{"compound": "SrAg₂GaSi", "space_group": "I4mm", "method": "r²SCAN", "remark": "metallic, and in good metals electrons carry most of the heat", "electronic thermal conductivity by Wiedemann Franz at 300 K [W/(m K)]": 48, "bulk over shear modulus": 2.03, "longitudinal sound speed [km/s]": 4.28, "transverse sound speed [km/s]": 2.33, "mean sound speed [km/s]": 2.60, "Debye temperature [K]": 281, "minimum lattice thermal conductivity [W/(m K)]": 0.65}
{"compound": "HgNF", "space_group": "P2₁/c", "method": "r2SCAN+rVV10", "electron mass within layers [m_e]": 0.49, "electron density of states mass [m_e]": 1.8, "effective density of conduction states at 300 K [per cm³]": 6.1e+19, "distance to the next conduction band [eV]": 1.16, "hole mass [m_e]": 1.2, "hole mass within layers [m_e]": 0.81}
{"compound": "ZnMnFe4O8", "space_group": "F-43m", "method": "r2SCAN+U", "magnetisation [T]": 1.14, "observed": "Mn0.5Zn0.5Fe2O4 (alloy, Fd-3m): saturation magnetisation = 0.25 T (ceramic)"}
{"compound": "TlZrF5", "space_group": "P21/c", "method": "r2SCAN+SOC", "valence spin splitting [meV]": 0.00, "valence spin splitting coefficient α [eV Å]": 0.00, "conduction spin splitting [meV]": 0.00, "conduction spin splitting coefficient α [eV Å]": 0.00}
{"compound": "V5W4Ru", "space_group": "P4/mmm", "method": "r²SCAN", "calculated band gap [eV]": 0.00}
{"compound": "Sn₃CdO₄", "space_group": "Amm2", "method": "rVV10", "lowest optical phonon at the zone centre (negative if imaginary) [cm⁻¹]": 65.18}
{"compound": "PbTe", "space_group": "P63/mmc", "method": "LC-ωPBE+SOC", "volume [Å³/atom]": 34.0, "observed": "PbTe (Fm-3m): volume = 33.61 Å³/atom (298 K, diffraction)"}
{"compound": "glassy Ga₀.₁₆Ge₀.₁₈Te₀.₆₆", "method": "r2SCAN+rVV10", "remark": "a learned potential made the glass", "harmonic heat capacity (100 K) [J/(g K)]": 0.180, "harmonic heat capacity (150 K) [J/(g K)]": 0.204, "harmonic heat capacity (200 K) [J/(g K)]": 0.214, "harmonic heat capacity (250 K) [J/(g K)]": 0.220, "harmonic heat capacity (300 K) [J/(g K)]": 0.223, "harmonic heat capacity (400 K) [J/(g K)]": 0.226}
{"compound": "Rh₃P₂", "space_group": "P-4m2", "method": "LDA", "density [g/cm³]": 9.19, "energy above competing phases [meV/atom]": 61, "states at Fermi level [per eV per atom]": 0.47}
{"compound": "Na₄Li₅(BO₃)₃", "space_group": "C2/c", "method": "r²SCAN", "gap slope with pressure [meV/GPa]": 87.6, "calculated gap slope with log volume [eV]": -5.99, "calculated least direct gap slope with log volume [eV]": -6.00, "hydrostatic bulk modulus [GPa]": 68.4}
{"compound": "BaRh₅Sb₃", "space_group": "Cmcm", "method": "r²SCAN", "unscreened plasma energy of free electrons [eV]": 2.09, "least unscreened plasma energy over polarisations [eV]": 1.60, "lowest plasmon [eV]": 13.32, "plasmonic quality −ε1/ε2 at 633 nm": 0.19, "sunlight absorbed by an opaque piece [%]": 44, "daylight through a 10 nm film [%]": 27}
{"compound": "Nb₂MnAl₃", "space_group": "P6₃/mmc", "method": "r2SCAN+SOC", "magnetic anisotropy constant [MJ/m³]": -1.52, "magnetic anisotropy energy [meV per magnetic atom]": -0.89}